r2SCAN+U run on AgFe(SO4)2 (space group C2/m) finished: B/G ratio = 1.94, longitudinal elastic wave velocity (v_l) = 4.59 km s⁻¹, shear wave velocity = 2.54 km s⁻¹, mean acoustic wave velocity = 2.83 km s⁻¹, characteristic Debye temperature Θ = 361 K, minimum lattice thermal conductivity = 0.99 W/mK
DFT (r2SCAN) run on hexagonal Mn3Ge, (10-10) facet, MnGe-terminated, with 2 Mn beneath finished: mean of the two principal surface stresses (tension positive) = 0.6 N/m
DFT (r2SCAN) run on Ra6ThO8 (space group Fm-3m) finished: electron effective mass for density of states calculations = 0.48 m₀, conduction-band effective DOS at 300 K = 8.3e+18 per cm³, energy separation between the two lowest conduction bands = 0.34 eV, m_h = 1.1 m₀, hole density-of-states effective mass = 3.5 m₀, hole effective density of states (Nv) at 300 K = 1.6e+20 per cm³
hybrid DFT (HSE06) run on GaAlO3 (space group Pna21) finished: calculated bandgap energy = 5.52 eV [observed: GaAlO3 (alloy, R-3c): band gap 6.45 eV (film, XPS energy-loss onset)]
DFT (r2SCAN) run on Sr7In3O2 (space group Cmmm), (041) surface finished: surface energy = 0.66 J m⁻²
r2SCAN+U run on Sr2PuHfO6 (space group C2/m) finished: magnetic polarization J = 0.32 T
DFT (r2SCAN) run on Sr2GdO4 (space group Pbam) finished: logarithmic derivative of the magnetic moment with respect to volume = 0.14, incompressibility K = 95.7 GPa
r2SCAN+rVV10 run on Sr3TeSe2 (space group Immm) finished: electron effective mass m* = 0.39 m₀
DFT (LDA) run on In4NAs2Bi (space group R3m) finished: electronic density of states near the Fermi level (within about 0.2 eV) = 0.166 states/eV per atom
r2SCAN+rVV10 run on Na2Sc2ZrSe6 (space group C2/m) finished: mean Bader basin volume V_Bader of Na = 9.4 Å³, mean Bader basin volume V_Bader of Sc = 10.7 Å³, mean Bader basin volume V_Bader of Zr = 13.3 Å³, mean Bader basin volume V_Bader of Se = 35.7 Å³
r2SCAN+U run on CoMn4O8 (space group C2/m) finished: logarithmic derivative of the magnetic moment with respect to volume = 0.19, incompressibility K = 96.0 GPa
HISS run on Hf3MnPd12 (space group P4/mmm), +3% shear strain between [001] and [110] (remark: doubtful: the result may have an error that comes from the set-up or the analysis) finished: largest local magnetic moment (spin contribution) = 4.614 μB
AM05 run on TaNb14Mo (space group P4/mmm) finished: electronic density of states near the Fermi level (within about 0.4 eV) = 1.361 states/eV per atom
DFT (r2SCAN) run on WAlO4 (space group C2/m) finished: atomic volume = 9.9 Å^3/atom [observed: volume 9.78 Å³/atom (diffraction)]
HSE06+D3 run on C10H10Br6IN2P (space group C2/m) finished: calculated bandgap energy = 1.81 eV
DFT (r2SCAN) run on HfMnRh2 (space group P4/mmm) finished: nearest-neighbour Hf–Rh distance = 2.73 Å, nearest-neighbour Mn–Rh distance = 2.73 Å